First-principles data

[r²SCAN+DMFT at 600 K with a fixed double counting, paramagnetic] TiCrMnC [P4/mmm], double counting: fixed, bands: r2scan, kelvin: 600: paramagnetic DMFT band gap = 0.0 eV, m*/m_DFT from DMFT = 1.46, γ_DMFT per f.u. = 11.8 mJ/(mol K²), largest long-lived local moment of the paramagnet along a single axis from dynamical mean-field theory = 0.59 μ_B, largest instantaneous local magnetic moment along one axis from DMFT = 2.00 μ_B
[r²SCAN+DMFT at 600 K with a fixed double counting, paramagnetic] inverse Heusler Fe2CoAl, double counting: fixed, bands: r2scan, kelvin: 600: paramagnetic DMFT band gap = 0.0 eV, largest long-lived local moment of the paramagnet along a single axis from dynamical mean-field theory = 2.35 μ_B, largest instantaneous local magnetic moment along one axis from DMFT = 2.64 μ_B
[PBEsol+DMFT at 600 K with a fixed double counting, paramagnetic] Fe6Sn [R-3m], double counting: fixed, bands: pbesol, kelvin: 600: paramagnetic DMFT band gap = 0.0 eV, largest long-lived local moment of the paramagnet along a single axis from dynamical mean-field theory = 2.32 μ_B, largest instantaneous local magnetic moment along one axis from DMFT = 2.62 μ_B
[PBEsol+DMFT at 600 K with a fixed double counting, paramagnetic] Mn2RhPb [I-4m2]: paramagnetic DMFT band gap = 0.0 eV, largest instantaneous local magnetic moment along one axis from DMFT = 3.86 μ_B, largest long-lived local moment of the paramagnet along a single axis from dynamical mean-field theory = 3.74 μ_B
[r²SCAN+DMFT at 600 K with a fixed double counting, paramagnetic] MnPd4Al3 [R-3m]: paramagnetic DMFT band gap = 0.0 eV, largest instantaneous local magnetic moment along one axis from DMFT = 3.98 μ_B, largest long-lived local moment of the paramagnet along a single axis from dynamical mean-field theory = 3.89 μ_B
[PBEsol+DMFT at 600 K with U = 3 eV and a fixed double counting, paramagnetic] Heusler Co2MnGa, u: 3.0, double counting: fixed, bands: pbesol, kelvin: 600: paramagnetic DMFT band gap = 0.0 eV, largest long-lived local moment of the paramagnet along a single axis from dynamical mean-field theory = 3.10 μ_B, largest instantaneous local magnetic moment along one axis from DMFT = 3.36 μ_B [expt.: Co2MnGa (Fm-3m): band gap = 0 eV (a metal, no gap)]
[PBEsol+DMFT at 600 K with a fixed double counting, paramagnetic] ZrTiMn4 [F-43m], double counting: fixed, bands: pbesol, kelvin: 600: paramagnetic DMFT band gap = 0.0 eV, m*/m_DFT from DMFT = 1.65, γ_DMFT per f.u. = 47.4 mJ/(mol K²), largest long-lived local moment of the paramagnet along a single axis from dynamical mean-field theory = 0.67 μ_B, largest instantaneous local magnetic moment along one axis from DMFT = 2.11 μ_B
[r²SCAN+DMFT at 600 K, paramagnetic] cubic perovskite SrCrO3, double counting: following, bands: r2scan, kelvin: 600: paramagnetic DMFT band gap = 0.0 eV, largest long-lived local moment of the paramagnet along a single axis from dynamical mean-field theory = 1.66 μ_B, largest instantaneous local magnetic moment along one axis from DMFT = 2.25 μ_B
[r²SCAN+DMFT at 600 K with a fixed double counting, paramagnetic] Ti4Ta7Mn [P4/mmm]: paramagnetic DMFT band gap = 0.0 eV, m*/m_DFT from DMFT = 1.14, γ_DMFT per f.u. = 52.3 mJ/(mol K²), instantaneous local moment (DFT+DMFT) = 1.99 μ_B, long-time local moment from DMFT = 0.49 μ_B
[PBEsol+DMFT at 600 K with a fixed double counting, paramagnetic] MnCoRhGa [F-43m]: paramagnetic DMFT band gap = 0.0 eV, largest instantaneous local magnetic moment along one axis from DMFT = 3.82 μ_B, long-time local moment from DMFT = 3.67 μ_B
[PBEsol+DMFT at 600 K with a fixed double counting, paramagnetic] Y4Fe3CoB4 [P-42m], double counting: fixed, bands: pbesol, kelvin: 600: paramagnetic DMFT band gap = 0.0 eV, m*/m_DFT from DMFT = 1.54, γ_DMFT per f.u. = 59.1 mJ/(mol K²), largest long-lived local moment of the paramagnet along a single axis from dynamical mean-field theory = 0.67 μ_B, largest instantaneous local magnetic moment along one axis from DMFT = 1.86 μ_B
[r²SCAN+DMFT at 600 K with a fixed double counting, paramagnetic] MnPd4Ag [P4/mmm], double counting: fixed, bands: r2scan, kelvin: 600: paramagnetic DMFT band gap = 0.0 eV, largest long-lived local moment of the paramagnet along a single axis from dynamical mean-field theory = 4.10 μ_B, largest instantaneous local magnetic moment along one axis from DMFT = 4.19 μ_B
[r²SCAN+DMFT at 600 K with a fixed double counting, paramagnetic] MnP-type FeAs [Pnma], double counting: fixed, kelvin: 600: paramagnetic DMFT band gap = 0.0 eV, largest long-lived local moment of the paramagnet along a single axis from dynamical mean-field theory = 0.60 μ_B, largest instantaneous local magnetic moment along one axis from DMFT = 1.80 μ_B [expt.: FeAs (Pnma): band gap = 0 eV (metallic, no gap)]
[PBEsol+DMFT at 600 K with a fixed double counting, paramagnetic] zinc-blende CoN, double counting: fixed, bands: pbesol, kelvin: 600: paramagnetic DMFT band gap = 0.0 eV, m*/m_DFT from DMFT = 1.42, γ_DMFT per f.u. = 5.0 mJ/(mol K²), largest long-lived local moment of the paramagnet along a single axis from dynamical mean-field theory = 0.26 μ_B, largest instantaneous local magnetic moment along one axis from DMFT = 1.63 μ_B
[PBEsol+DMFT at 600 K with a fixed double counting, paramagnetic] NiPd2Zn [I4/mmm], double counting: fixed, kelvin: 600: paramagnetic DMFT band gap = 0.0 eV, m*/m_DFT from DMFT = 2.10, γ_DMFT per f.u. = 17.3 mJ/(mol K²), largest long-lived local moment of the paramagnet along a single axis from dynamical mean-field theory = 0.60 μ_B, largest instantaneous local magnetic moment along one axis from DMFT = 1.01 μ_B
[PBEsol+DMFT at 600 K, paramagnetic] MnNb12O11 [I4/mmm], double counting: following, bands: pbesol, kelvin: 600: paramagnetic DMFT band gap = 0.0 eV, long-time local moment from DMFT = 1.08 μ_B, instantaneous local moment (DFT+DMFT) = 1.92 μ_B
[PBEsol+DMFT at 600 K with a fixed double counting, paramagnetic] Fe5Ga [Cmmm]: paramagnetic DMFT band gap = 0.0 eV, largest instantaneous local magnetic moment along one axis from DMFT = 2.56 μ_B, largest long-lived local moment of the paramagnet along a single axis from dynamical mean-field theory = 2.21 μ_B
[PBEsol+DMFT at 600 K with U = 4.2 eV and a fixed double counting, paramagnetic] Y3V4Ni2 [Fddd], u: 4.2, double counting: fixed, bands: pbesol, kelvin: 600: paramagnetic DMFT band gap = 0.0 eV, m*/m_DFT from DMFT = 1.48, γ_DMFT per f.u. = 36.2 mJ/(mol K²), largest long-lived local moment of the paramagnet along a single axis from dynamical mean-field theory = 0.79 μ_B, largest instantaneous local magnetic moment along one axis from DMFT = 2.18 μ_B
[PBEsol+DMFT at 600 K with a fixed double counting, paramagnetic] Ti3Cr2MnGe3 [Amm2], double counting: fixed, kelvin: 600: paramagnetic DMFT band gap = 0.0 eV, long-time local moment from DMFT = 2.20 μ_B, instantaneous local moment (DFT+DMFT) = 2.81 μ_B
[PBEsol+DMFT at 600 K with a fixed double counting, paramagnetic] Ta4Fe4Ru4Al3Sn [P-43m], double counting: fixed, bands: pbesol, kelvin: 600: paramagnetic DMFT band gap = 0.0 eV, m*/m_DFT from DMFT = 1.48, γ_DMFT per f.u. = 28.2 mJ/(mol K²), largest long-lived local moment of the paramagnet along a single axis from dynamical mean-field theory = 0.36 μ_B, largest instantaneous local magnetic moment along one axis from DMFT = 1.70 μ_B
[r²SCAN+DMFT at 600 K with a fixed double counting, paramagnetic] AuCd-type MoIr: paramagnetic DMFT band gap = 0.0 eV, m*/m_DFT from DMFT = 1.07, γ_DMFT per f.u. = 3.2 mJ/(mol K²), instantaneous local moment (DFT+DMFT) = 1.747 μ_B, long-time local moment from DMFT = 0.09 μ_B [expt.: band gap = 0 eV (a metal, no gap)]
[r²SCAN+DMFT at 300 K with a fixed double counting, paramagnetic] Co2Rh3 [P-3m1], double counting: fixed, bands: r2scan, kelvin: 300: paramagnetic DMFT band gap = 0.0 eV, largest long-lived local moment of the paramagnet along a single axis from dynamical mean-field theory = 0.49 μ_B, largest instantaneous local magnetic moment along one axis from DMFT = 1.62 μ_B
[r²SCAN+DMFT at 600 K with a fixed double counting, paramagnetic] Fe4Ni [I4/m], double counting: fixed, bands: r2scan, kelvin: 600: paramagnetic DMFT band gap = 0.0 eV, largest long-lived local moment of the paramagnet along a single axis from dynamical mean-field theory = 1.89 μ_B, largest instantaneous local magnetic moment along one axis from DMFT = 2.40 μ_B
[PBEsol+DMFT at 600 K with a fixed double counting, paramagnetic] Hf2Mn3Al [P6_3/mmc], double counting: fixed, bands: pbesol, kelvin: 600: paramagnetic DMFT band gap = 0.0 eV, m*/m_DFT from DMFT = 1.53, γ_DMFT per f.u. = 17.6 mJ/(mol K²), largest long-lived local moment of the paramagnet along a single axis from dynamical mean-field theory = 0.53 μ_B, largest instantaneous local magnetic moment along one axis from DMFT = 2.08 μ_B
[r²SCAN+DMFT at 600 K with a fixed double counting, paramagnetic] V2OsC [P63/mmc]: paramagnetic DMFT band gap = 0.0 eV, m*/m_DFT from DMFT = 1.12, γ_DMFT per f.u. = 5.9 mJ/(mol K²), largest instantaneous local magnetic moment along one axis from DMFT = 1.72 μ_B, largest long-lived local moment of the paramagnet along a single axis from dynamical mean-field theory = 0.07 μ_B